Calculations on hexagonal Zr₂TlC [P6₃/mmc] with DFT (PBEsol) yield a room-temperature resistivity of 14 uOhm cm. Calculations on ScAgSn [F-43m] with DFT (PBEsol) yield a density of states within about 0.2 eV of the Fermi energy of 0.147 states/eV per atom, a modulus of rigidity (Hill average) of 39.63 GPa, a VRH-averaged elastic modulus E of 103.2 GPa, a c11 of 123.5 GPa, a c12 of 68.90 GPa and a c44 of 50.90 GPa. Calculations on orthorhombic Sr₂Zn₃ [Immm] (wavelength: 555, thickness: 10) with PBEsol, for the best-conducting or the mean polarisation (remark: above a zero of ε1 at 2.66 eV that is too damped to count) yield a lowest plasmon energy (best-conducting or mean polarization) of 9.81 eV. Calculations on BeAlB3O7 [P-43m] with DFT (r2SCAN) yield a volume per atom of 8 Å3/atom. With DFT (PBE), we obtain for tetragonal In₂BP₃ [I-4m2] a Debye temperature from elastic wave velocities of 362.3 K. With AM05, we obtain for trigonal TiTaN₂ [P-3m1] a density of states within about 0.2 eV of the Fermi energy of 0.537 states/eV per atom and an average v_F of 3.581 10⁵ m/s. Calculations on Ti2Ag [I4/mmm] with DFT (PBEsol) yield a B_0 of 125 GPa. With revTPSS, we obtain for tetragonal NiAl₅ [P4/mmm] a density of states within about 0.2 eV of the Fermi energy of 0.374 states/eV per atom. Calculations on monoclinic BaCd(SO₄)₂ [C2] with hybrid DFT (HSE06) yield a computed lowest direct bandgap of 6.53 eV, a mass density of 4.01 g/cm³ and an energy above the lowest-energy combination of other phases of 12 meV per atom. With DFT (r2SCAN), we obtain for CdAs [P42/mnm] a mass density of 5.81 g/cm³, an energy above the lowest-energy combination of other phases of 13 meV per atom and an E_coh of 2.13 eV per atom. As measured, CdAs (orthorhombic, Pbca) has a density of 6.63 g/cm³. Calculations on cubic NaLi₃Cl₄ [Pm-3m] with r²SCAN0 yield a computed band-gap energy of 8.6 eV. With r²SCAN+rVV10, we obtain for orthorhombic SiAsH [Cmc2₁] an electron effective mass m* of 0.38 m₀. With r²SCAN+rVV10, we obtain for monoclinic KI₂O₅F [Pc] a d_h of 16.2 pC/N, a maximum shear-mode piezoelectric charge coefficient of 52.4 pC/N and a maximum thickness-shear mode (TSM) coupling k² of 19.9 %. Calculations on rhombohedral RbYS₂ [R-3m] ((0001)-plane biaxial strain: +0.8%) with DFT (PBEsol) yield a modulus of rigidity (Hill average) of 28.28 GPa, a VRH-averaged elastic modulus E of 70.04 GPa, a c11 of 87.47 GPa, a c12 of 23.35 GPa and a c13 of 25.13 GPa. With DFT (LDA), we obtain for ilmenite-type MgGeO3 [R-3] (at 4 GPa) a volume per atom of 9 Å3/atom. In experiments on MgGeO3 (R-3) at ambient pressure, the volume is 9.67 Å³/atom (diffraction). With DFT (r2SCAN), we obtain for YPd2In [P63/mmc] a width of the photon-energy range with indefinite permittivity of 0.00 eV, a chroma C* of 18, a L* colour parameter of 72, a redness (a*) of 9, a CIELAB b* of 15 and a smallest principal value of ħω_p of 3.67 eV. Calculations on HgAlGaS4 [I-4] with DFT (PBEsol) yield a mass density of 4.561 g/cm³, a mean nearest-neighbour (NN) spacing of 2.308 Å, a lattice parameter a of 5.521 Å, a cell length c of 10.16 Å, an average bond length from Ga to its 4 closest atoms of 2.284 Å and an average bond length from Al to its 4 closest atoms of 2.266 Å. With DFT (r2SCAN), we obtain for InBSbP [P3m1] a density of states within about 0.2 eV of the Fermi energy of 0.297 states/eV per atom and an average v_F of 7.722 10⁵ m/s. With DFT (r2SCAN), we obtain for CaCuGe [P63/mmc] a maximum local magnetic moment of 0.07 μ_B, a μ_0M of 0.06 T, a Fermi-level spin polarization magnitude of 47 % and a FM stabilisation energy against the most favourable competing order of 15 meV per magnetic atom. With r²SCAN+rVV10 with independent particles and HSE06's gap, where absorption reaches 1 per μm, we obtain for tetragonal CrCl₂ [P4₂/mnm] (gap: HSE06, wavelength: 589, thickness: 500) (remark: by direct transitions alone, 0.04 eV above the indirect gap) an optical absorption edge taken at α = 1 μm⁻¹ of 3.51 eV. Calculations on trigonal CaCd₂S₃ [P-3m1] with HSE06 with spin-orbit coupling yield a computed band-gap energy of 2.5 eV. With DFT (r2SCAN), we obtain for orthorhombic SbOF [P2₁2₁2₁] a mass density of 4.99 g/cm³ and an E_coh of 3.97 eV per atom. Calculations on Zr4Ti5Al3 [P-6m2] with DFT (r2SCAN) yield a mass density of 5.02 g/cm³, an energy above the lowest-energy combination of other phases of 77 meV per atom, an E_coh of 4.97 eV per atom and a DOS at the Fermi level of 0.83 per eV per atom. With r²SCAN+U fit to orders, mean field, we obtain for α-VO(SO₄) a T_C^MFA (total-energy mapping) of 9 K. With DFT (r2SCAN), we obtain for tetragonal Bi₂ThO₄Cl₂ [I4/mmm] a mass density of 8.22 g/cm³ and an E_coh of 5.02 eV per atom. With DFT (PBEsol), we obtain for tetragonal TiRhCoAl [P4mm] a wavenumber of the lowest-lying optical phonon at the Brillouin zone centre (negative if imaginary) of 162.8 cm-1. With DFT (r2SCAN), we obtain for cubic MnSc₂S₄ [Fd-3m] a maximum local magnetic moment of 4.22 μ_B, a μ_0M of 0.00 T and a FM stabilisation energy against the most favourable competing order of -7 meV per magnetic atom. In experiments on MnSc2S4 (Fd-3m), the ordered moment is 5.27 μB (cubic spinel, single crystal, for Mn, 1.38 K, single-crystal neutron diffraction refinement). With DFT (r2SCAN), we obtain for hexagonal Ba₃Fe₂ReO₉ [P6₃/mmc] (remark: the magnetic order is undecided) a maximum local magnetic moment of 3.76 μ_B, a μ_0M of 0.00 T, a Fermi-level spin polarization magnitude of 0.0 % and a FM stabilisation energy against the most favourable competing order of -1 meV per magnetic atom. With PET-OMAD-S (machine-learned potential), we obtain for hexagonal close-packed Lu a volume per atom of 27 Å3/atom. In the lab, it shows a volume of 29.69 Å³/atom (diffraction). With DFT (LDA), we obtain for a two-dimensional crystal of orthorhombic C [Fmmm] (number of layers: 3) (remark: doubtful) a cleaving energy of 0.2 J m⁻². With DFT (r2SCAN), we obtain for a neutral missing copper atom (v_Cu) in α-CuAlCl₄ (24 atoms per supercell) a net spin magnetization integrated over the cell of 1 μ_B and a largest atomic spin magnetic moment of 0.271 μ_B. With DFT (r2SCAN), we obtain for Ti3Mo2Si3 [P63/mcm] a mass density of 5.79 g/cm³, an energy above the lowest-energy combination of other phases of 39 meV per atom, an E_coh of 5.59 eV per atom and a DOS at the Fermi level of 0.43 per eV per atom.